Calculated properties

In2UO6 [P321]; hybrid DFT (HSE06); calculated E_gap 3.78 eV
AlB2As2Sb [P3m1]; HISS; calculated E_gap 1.29 eV
SnCa3Se4 [Pm-3m]; hybrid DFT (HSE06) (remark: without spin-orbit coupling); calculated E_gap 0.32 eV
C14H10BrN3 [Cc]; r²SCAN+rVV10; calculated E_gap 1.93 eV
PbO2 [Pnma]; hybrid DFT (HSE06) (remark: doubtful); calculated E_gap 0.57 eV; vs experimental value: PbO2 (β, P42/mnm): optical gap 1.7 eV
Ru6Ti2B [Fm-3m]; HSE12; calculated E_gap 0.00 eV
beta-SnS [Cmcm], +3% biaxial strain in the (001) plane, other dimensions held; DFT (r2SCAN); calculated E_gap 0.69 eV; vs experimental value: unstrained SnS (orthorhombic (GeS-type, Pnma)): band gap 1.09 eV (single crystal, 300 K, optical absorption)
WMoZrO8 [Cm], -0.75% [010] uniaxial strain; hybrid DFT (HSE06); calculated E_gap 4.19 eV